Q: What unit-cell volume has been measured for MgAl2O4 (Fd-3m, Z = 8, diffraction)?
A: 521.7 Å³, or 9.32 Å³ per atom.

Q: What unit-cell volume has been measured for ZnI2 (I41/acd, Z = 32)?
A: 3559 Å³, or 37.07 Å³ per atom.

Q: What unit-cell volume has been measured for CrCl2 (Pnnm, 6 atoms per cell, X-ray powder diffraction)?
A: 138 Å³, or 23.00 Å³ per atom.

Task: give the experimental result for HoCrO3 (Pnma, 20 atoms per cell, powder, X-ray diffraction).
Answer: unit-cell volume 216.7 Å³, or 10.83 Å³ per atom

Q: What unit-cell volume has been measured for AgSbS2 (C2/c, Z = 8, diffraction)?
A: 741.4 Å³, or 23.17 Å³ per atom.

Q: What unit-cell volume has been measured for Ca5Au3 (I4/mcm, Z = 4, diffraction)?
A: 890.6 Å³, or 27.83 Å³ per atom.

Task: give the experimental result for CaN2 (I4/mmm, 6 atoms per cell, 298 K, powder X-ray diffraction).
Answer: unit-cell volume 76.47 Å³, or 12.75 Å³ per atom

Q: What unit-cell volume has been measured for Tb3InN (Pm-3m, 5 atoms per cell, diffraction)?
A: 111.5 Å³, or 22.29 Å³ per atom.

Q: What unit-cell volume has been measured for IrGe4 (P3121, 15 atoms per cell, single crystal, 300 K, X-ray diffraction)?
A: 259.7 Å³, or 17.31 Å³ per atom.

Q: What unit-cell volume has been measured for NaBr (Fm-3m, Z = 4)?
A: 211.9 Å³, or 26.49 Å³ per atom.

Q: What unit-cell volume has been measured for CdSc2S4 (spinel, Fd-3m, 56 atoms per cell)?
A: 1236 Å³, or 22.08 Å³ per atom.

Q: What unit-cell volume has been measured for C10H7F2INO2 (P-1, Z = 2, 173 K, diffraction)?
A: 568.8 Å³, or 12.37 Å³ per atom.

Task: give the experimental result for MnTiO3 (II, R3c, hexagonal axes, 30 atoms per cell, 298 K).
Answer: unit-cell volume 321.4 Å³, or 10.71 Å³ per atom

Task: give the experimental result for CaAgP (hexagonal ordered-Fe2P type, P-62m, 9 atoms per cell, 300 K, powder XRD).
Answer: unit-cell volume 178.8 Å³, or 19.86 Å³ per atom

Q: What unit-cell volume has been measured for Tl2NaRhF6 (Fm-3m, Z = 4)?
A: 619.8 Å³, or 15.49 Å³ per atom.

Q: What unit-cell volume has been measured for ScAgSn (Ima2, Z = 12, 293 K, diffraction)?
A: 754.7 Å³, or 20.96 Å³ per atom.

Q: What unit-cell volume has been measured for SrN2O6 (Pa-3, Z = 4, 173 K, diffraction)?
A: 478.6 Å³, or 13.29 Å³ per atom.

Q: What unit-cell volume has been measured for BeSO4 (I-4, Z = 2, diffraction)?
A: 139.1 Å³, or 11.59 Å³ per atom.

Task: give the experimental result for Ti5Sn3 (D8_8, P63/mcm, 16 atoms per cell).
Answer: unit-cell volume 305.9 Å³, or 19.12 Å³ per atom

Q: What unit-cell volume has been measured for B2Mo2Ir (Pnnm, 20 atoms per cell, diffraction)?
A: 223.9 Å³, or 11.20 Å³ per atom.

Task: give the experimental result for ThN (Fm-3m, 8 atoms per cell).
Answer: unit-cell volume 137.4 Å³, or 17.17 Å³ per atom

Task: give the experimental result for Pr3Rh4Sn13 (Pr3Rh4Sn13 type, primitive cubic, Pm-3n, Z = 2, powder X-ray diffraction).
Answer: unit-cell volume 910.7 Å³, or 22.77 Å³ per atom

Task: give the experimental result for LiCoO2 (R-3m, hexagonal axes, Z = 3, diffraction).
Answer: unit-cell volume 96.77 Å³, or 8.06 Å³ per atom

Q: What unit-cell volume has been measured for Ca3Si3H2O10 (P-1, 36 atoms per cell, diffraction)?
A: 420.2 Å³, or 11.67 Å³ per atom.

Task: give the experimental result for C10H8NO (P-1, Z = 2, 100 K, diffraction).
Answer: unit-cell volume 388.4 Å³, or 9.71 Å³ per atom

Task: give the experimental result for KHfCuF7 (Cmcm, 80 atoms per cell, diffraction).
Answer: unit-cell volume 1069 Å³, or 13.37 Å³ per atom

Q: What unit-cell volume has been measured for TiSe2 (1T, P-3m1, Z = 1, powder)?
A: 65.08 Å³, or 21.69 Å³ per atom.

Task: give the experimental result for CrCl3 (CrCl3 type (D0_4), P3112, 24 atoms per cell).
Answer: unit-cell volume 541.2 Å³, or 22.55 Å³ per atom

Task: give the experimental result for H2O (Cmc21, 24 atoms per cell, diffraction).
Answer: unit-cell volume 257.2 Å³, or 10.72 Å³ per atom

Task: give the experimental result for ZnGa2Te4 (I-4, 14 atoms per cell, X-ray powder diffraction).
Answer: unit-cell volume 417 Å³, or 29.79 Å³ per atom

Task: give the experimental result for CuAlS2 (chalcopyrite, I-42d, 16 atoms per cell).
Answer: unit-cell volume 293.8 Å³, or 18.36 Å³ per atom

Task: give the experimental result for TiC (NaCl type, Fm-3m, Z = 4, powder, ball-milled 5 h, nominal composition Ti55C45, XRD).
Answer: unit-cell volume 81.18 Å³, or 10.15 Å³ per atom